DFT results

crystal	space group	case	theory	result	lab value
Cu$_3$TaPdTe$_4$	Cm, #8	-	DFT-r2SCAN	crystal density 7.53 g/cm^3; ΔE vs. competing phases 63 meV atom⁻¹; cohesive energy per atom 3.91 eV/atom	-
akimotoite (magnesium metasilicate)	R$\bar{3}$, #148	-	DFT-PBE	magnetic moment per atom 0.0 Bohr magnetons per atom	-
CsTlClI (1 1 0)	P4mm, #99	10.3 Å slab	DFT-PBEsol	theoretical minimum vertical band gap 2.737 eV	-
CuMnF$_4$	P$\bar{1}$, #2	-	r2SCAN+U	crystal density 4.42 g/cm^3; ΔE vs. competing phases 25 meV atom⁻¹	-
Cs$_2$AgAuCl$_6$	I4/mmm, #139	-	HSEsol	theoretical smallest direct gap 1.58 eV; theoretical SOC-corrected band gap 1.57 eV; crystal density 4.46 g/cm^3; ΔE vs. competing phases -14 meV atom⁻¹	-
AgSc(CO3)2	R-3	-	r2SCAN+D4	volume per atom 11 Å³ per atom	-
zinc-blende boron nitride	-	+1% isotropic strain within the (110) plane	PET-OMat-S (machine-learned potential)	volume per atom 6 Å³ per atom	unstrained BN (F-43m): volume 5.91 Å³/atom (diffraction)
RbGeF$_3$	P2$_1$/m, #11	-	DFT-HSE06	theoretical smallest direct gap 4.63 eV	-
Sr19V12O49	P3	-	DFT-HSE06	theoretical energy band gap 2.9 eV	-
RbPtF3	Pm-3m	-	DFT-r2SCAN	crystal density 6.71 g/cm^3; ΔE vs. competing phases 336 meV atom⁻¹; cohesive energy per atom 3.63 eV/atom	-
gallium germanium telluride	P$\bar{3}$m1, #164	-	DD-r2SCANH with spin-orbit coupling	theoretical energy band gap 1.0 eV	-
ThCuPO	P4/nmm, #129	-	PBEsol, fully quasi-harmonic	direction-averaged CLTE (PBEsol, full QHA, T = 300 K) 10.2 ppm/°C	-
Na$_8$Pd$_3$As	P3m1, #156	spin polarisation off	DFT-r2SCAN	E$_{form}$ -0.2 eV/atom	-
calcium metaplumbate	C2/m, #12	-	DFT-r2SCAN	E$_{form}$ -1.7 eV/atom	-
Ru$_2$CuAl	I$\bar{4}$m2, #119	-	DFT-r2SCAN	lowest ω$_{opt}$(Γ) (< 0 if imaginary) 148.7 cm⁻¹	-
NbMoB$_2$	Amm2, #38	-	time-dependent LDA	TDDFT principal electron energy-loss peak position 24.5 eV	-
layered perovskite distrontium titanate	-	-2% isotropic strain within the (001) plane	DFT-PBEsol	lowest ω$_{opt}$(Γ) (< 0 if imaginary) 123.6 cm⁻¹; average lattice thermal conductivity at room temperature 6.230 W m-1 K-1; lattice thermal conductivity perpendicular to the c axis at room temperature 7.084 W m-1 K-1; lattice thermal conductivity in the c direction at room temperature 4.522 W m-1 K-1; mean phonon thermal conductivity κ$_{ph}$ at room temperature, excluding phonon-isotope scattering 6.253 W m-1 K-1	Sr2TiO4 (I4/mmm): thermal conductivity 2.9 W/(m K) (film, 200 nm, along c, 295 K, time-domain thermoreflectance)
hydrated lime	Cm, #8	-	r2SCAN+D3	crystal density 2.56 g/cm^3	Ca(OH)2 (portlandite, P-3m1): density 2.241 g/cm³ (calculated from X-ray cell)
ZrOs	Pm$\bar{3}$m, #221	-	AM05	N(E) within ~0.2 eV of E$_F$ 0.237 states/eV per atom; isotropic shear modulus μ (Hill approximation) 107.7 GPa; E$_{VRH}$ 279.1 GPa; second-order elastic constant C$_{11}$ 392.6 GPa; second-order elastic constant C$_{12}$ 146.1 GPa; second-order elastic constant C$_{44}$ 98.35 GPa	-
sulfur tetrabromide	P$\bar{4}$3m, #215	-	r2SCAN+D4	crystal density 3.39 g/cm^3	-
sodium tetrachloroferrate(III)	P2$_1$/c, #14	-	r2SCAN+U+rVV10	crystal density 2.69 g/cm^3; ΔE vs. competing phases 39 meV atom⁻¹	-
Hg$_2$AgF$_3$	P$\bar{3}$m1, #164	-	DFT-PBEsol	volume per atom 15 Å³ per atom	-
Sr4CuCoN4	C2/m	-	MACE-MPA-0 (machine-learned potential)	lowest ω$_{opt}$(Γ) (< 0 if imaginary) 90.80 cm⁻¹	-
CaZnBeN$_2$	P3m1, #156	-	DFT-r2SCAN	electronic part of the relative permittivity at the r²SCAN level 5.89	-
Mn$_{15}$AlO$_{24}$	R$\bar{3}$, #148	-	r2SCAN+U	magnetic moment per atom 1.5 Bohr magnetons per atom	-
KBaSi4	C2221	-	DFT-r2SCAN	magnetic moment per atom 0.0 Bohr magnetons per atom	-
Na$_3$LaI$_3$Br$_3$	Cm, #8	-	r2SCAN+rVV10	magnetic moment per atom 0.0 Bohr magnetons per atom	-
MgRh2Sn	Fm-3m	-	DFT-PBEsol	phonon-limited resistivity along the most conductive direction at room temperature 7.69 μΩ·cm; electrical resistivity anisotropy ratio (max/min) 1.00; electrical resistivity of a square nanowire 8 nm wide at room temperature 39.3 μΩ·cm	-
Ba3Fe4O9	Cm	-	r2SCAN+U	volume per atom 18 Å³ per atom	-
MgNi$_4$ZnP$_2$	Pm, #6	-	DFT-r2SCAN	elastic shear modulus 60 GPa; elastic modulus (E) 155 GPa	-
EuPd$_2$Sb$_2$	P4/nmm, #129	-	DFT-r2SCAN	volume per atom 23 Å³ per atom	-
Mo$_3$Te$_2$O$_{15}$	Cc, #9	-	DFT-r2SCAN	theoretical energy band gap 2.2 eV	-